{"formula": "Sn2VHfS8", "sg": "P3m1, trigonal", "case": "collinear AFM, moments changing sign from one (0001) plane to the next", "xc": "HSE06+D3(BJ)", "cell volume per atom [Å^3/atom]": 20.5}
{"formula": "As2SO6", "sg": "C2/c, monoclinic", "xc": "GGA-PBEsol", "remark": "doubtful: two programs disagree under PBEsol", "cell volume per atom [Å^3/atom]": 13.5, "measured": "As2SO6 (P21212): volume 14.31 Å³/atom (diffraction)"}
{"formula": "InPt3Rh", "sg": "Cmcm, orthorhombic", "xc": "r²SCAN", "cell volume per atom [Å^3/atom]": 15.8}
{"formula": "Ga3InNSb3", "sg": "P3m1, trigonal", "xc": "r²SCAN", "cell volume per atom [Å^3/atom]": 25.9}
{"formula": "LuWO4", "sg": "P2/c", "case": "at 10 GPa", "xc": "r²SCAN", "cell volume per atom [Å^3/atom]": 11.2}
{"formula": "rock salt NpP", "xc": "r²SCAN", "cell volume per atom [Å^3/atom]": 23.9}
{"formula": "NiPt2Si", "sg": "Fmmm, orthorhombic", "xc": "r²SCAN", "cell volume per atom [Å^3/atom]": 13.3}
{"formula": "Ti3SeCl7", "sg": "P3, trigonal", "xc": "r2SCAN+U+rVV10", "cell volume per atom [Å^3/atom]": 23.7}
{"formula": "Au12PtPd3", "sg": "P4/mmm, tetragonal", "xc": "r²SCAN", "cell volume per atom [Å^3/atom]": 16.8}
{"formula": "Zn3Cd3SSe5", "sg": "Cm, monoclinic", "xc": "GGA-PBEsol", "cell volume per atom [Å^3/atom]": 24.5}
{"formula": "Nb2Ca3O8", "sg": "C2/m, monoclinic", "xc": "GGA-PBEsol", "cell volume per atom [Å^3/atom]": 14.4}
{"formula": "GaAu3", "sg": "Pnma, orthorhombic", "xc": "PET-OMat-S (machine-learned potential)", "cell volume per atom [Å^3/atom]": 18.3}
{"formula": "Al4Cu2Li3", "sg": "P-3m1, trigonal", "xc": "r²SCAN", "cell volume per atom [Å^3/atom]": 13.5}
{"formula": "AlGaB2N4", "sg": "Cm, monoclinic", "xc": "r²SCAN", "cell volume per atom [Å^3/atom]": 8.3}
{"formula": "ZnIr3Ni4", "sg": "C2/m, monoclinic", "xc": "r²SCAN", "cell volume per atom [Å^3/atom]": 12.4}
{"formula": "ZrCuGe2", "sg": "P4/nmm", "xc": "r²SCAN", "cell volume per atom [Å^3/atom]": 16.5}